Simulation summary

crystal & space group & system & method & remark & result & experiment \\
\hline
Nb1 Ti1 Zn6 & P4/mmm & - & PET-OMat-S (machine-learned potential) & - & single-crystal elastic constant C44 84.90 GPa; Poisson's ratio ν_H in the Hill approximation 0.289; longitudinal sound speed in the polycrystalline material 5.136 km/s; polycrystalline transverse sound velocity 2.800 km/s; Debye temperature derived from elastic moduli 375.4 K & - \\
C1 Ni2 Ti4 & Fd-3m & - & r2SCAN meta-GGA & - & Ti–C nearest-neighbor distance 2.12 Å; Ti–Ni nearest-neighbor distance 2.46 Å & - \\
Al3InO4Cl4 & Fmm2 & - & SevenNet-0+D3(BJ) (machine-learned potential) & - & bulk modulus 40 GPa & - \\
Au4 Mg5 Zn4 & I4/m & - & r2SCAN meta-GGA & - & C16 2.7 GPa & - \\
diamond cubic Si & - & interstitial Ni (Niᵢ), in the growth environment that most promotes this defect & r2SCAN with HSE06 band edges & further charges may be stable & energy of formation for net charge +3 with the electron chemical potential at the VBM 2.77 eV; energy of formation for net charge +2 with the electron chemical potential at the VBM 2.03 eV; energy of formation for net charge 0 with the electron chemical potential at the VBM 1.91 eV; energy of formation for net charge -1 with the electron chemical potential at the VBM 3.42 eV & - \\
Cr2Se3 & R-3m & - & r2SCAN+rVV10 & - & volume per atom 20.3 Å³/atom & Cr2Se3 (R-3): volume 19.49 Å³/atom (diffraction) \\
Br1 Cs1 O3 U1 & P2₁/m & +3% strain along [010], no Poisson relaxation & DFT (PBEsol) & - & lowest ω_opt(Γ) (< 0 if imaginary) 25.58 cm⁻¹; mean electronic dielectric constant ε_∞ 3.725; n_∞ (orientational average) 1.930 & - \\
Cr1 La1 O4 Sr1 & I4mm & - & r2SCAN+U & - & bulk modulus 156 GPa & - \\
CaMn2Cl6 & C2/m & - & HSE06 hybrid DFT & - & calculated energy gap 4.91 eV & - \\
Co3Pb & Cmcm & - & SOGGA11 & - & total magnetic moment per atom 0.92 μ_B/atom & - \\
Fe1 Nb3 & P2₁/m & - & r2SCAN meta-GGA & - & maximum ρλ over the transport axes 27.0 ×10⁻¹⁶ Ω m²; spin polarization P of the electric current -14 % & - \\
Rh5 Te8 & P-3m1 & - & r2SCAN meta-GGA & - & Bader partial charge averaged over Rh sites -0.17 e; Bader partial charge averaged over Te sites 0.11 e & - \\